1. LaPtTe (space group P-6m2): r2SCAN mean atomic volume 25 Å³ per atom
2. La3Pd7Ga2 (space group I4/mmm): r2SCAN mean atomic volume 20 Å³ per atom
3. ordered Cd0.5Zn0.5S (space group R3m): PET-OMat-S (machine-learned potential) mean atomic volume 23 Å³ per atom
4. Pa3O8 (space group P-62m): r2SCAN mean atomic volume 16 Å³ per atom
5. TlInSnCl6 (space group P312): r²SCAN+rVV10 mean atomic volume 31 Å³ per atom
6. C10H6O6 (space group C2/c), at 4.5 GPa: HSE06+D3(BJ) mean atomic volume 8 Å³ per atom [experiment: C10H6O6 (C2/c) at ambient pressure: volume = 10.47 Å³/atom (296 K, diffraction)]
7. ordered HfTe0.25Se0.75 (space group I4mm): HSE06+D3(BJ) mean atomic volume 20 Å³ per atom
8. Sr3YAl8 (space group R3m): r2SCAN mean atomic volume 23 Å³ per atom
9. Fe7GaAl4 (space group P-3m1): r2SCAN mean atomic volume 13 Å³ per atom
10. Ag5GeVO7 (space group P21): r2SCAN mean atomic volume 15 Å³ per atom
11. ZrNbSi2As2 (space group P4mm): PBEsol mean atomic volume 17 Å³ per atom
12. Sc2SeO (space group R-3m): HISS mean atomic volume 15 Å³ per atom
13. NaPdInF6 (space group P-31c): r2SCAN mean atomic volume 14 Å³ per atom
14. NaSr2LaSe4 (space group P2/m), -0.5% biaxial strain in the (001) plane: MS1 mean atomic volume 30 Å³ per atom
15. MnCo3 (space group Pm-3m): r²SCAN+rVV10 mean atomic volume 12 Å³ per atom
16. Tl2Se (space group P-3m1): HSE06+D3 mean atomic volume 30 Å³ per atom
17. CsK2MnSe4 (space group I-42m), spins parallel: PBEsol mean atomic volume 35 Å³ per atom
18. Sr2Cu2O5 (space group Pbam), +1.2% uniaxial strain along [100]: r2SCAN mean atomic volume 12 Å³ per atom
19. W2MnB2 (space group Immm): r2SCAN mean atomic volume 11 Å³ per atom [experiment: W2MnB2 (P4/mbm): volume = 10.58 Å³/atom (diffraction)]
20. ordered In0.625Ga0.375P0.5As0.5 (space group Cm): r2SCAN mean atomic volume 25 Å³ per atom
21. C5H8N6O (space group P21/c): r²SCAN+rVV10 mean atomic volume 10 Å³ per atom [experiment: volume = 10.14 Å³/atom (123 K, diffraction)]
22. C14H14N4O3 (space group P-1): r²SCAN+rVV10 mean atomic volume 9 Å³ per atom
23. In2SnI4 (space group C2/m), at 1 GPa: LDA mean atomic volume 35 Å³ per atom
24. ZrAl2Ga (space group I4/mmm): HSEsol mean atomic volume 17 Å³ per atom
25. Rh2GeAs (space group P21/m): r2SCAN mean atomic volume 15 Å³ per atom
26. Fe2Si2O7 (space group C2/m): r²SCAN+U mean atomic volume 11 Å³ per atom
27. La3Al15Si5O37 (space group Cc): r²SCAN+D3(BJ) (remark: doubtful: the cell isn't fully relaxed) mean atomic volume 10 Å³ per atom
28. Ni3IrO6 (space group R3): HSE06 mean atomic volume 10 Å³ per atom
29. Au3Ag4 (space group Immm), +1.5% uniaxial strain along [100]: PBEsol mean atomic volume 17 Å³ per atom
30. HfTiNi (space group Cmcm): r2SCAN mean atomic volume 16 Å³ per atom
31. CoNi3 (space group P-6m2), +1% biaxial strain in the (0001) plane: r²SCAN+rVV10 mean atomic volume 11 Å³ per atom
32. trilayer nickelate La4Ni3O8: r²SCAN+U mean atomic volume 14 Å³ per atom [experiment: volume = 13.72 Å³/atom (diffraction)]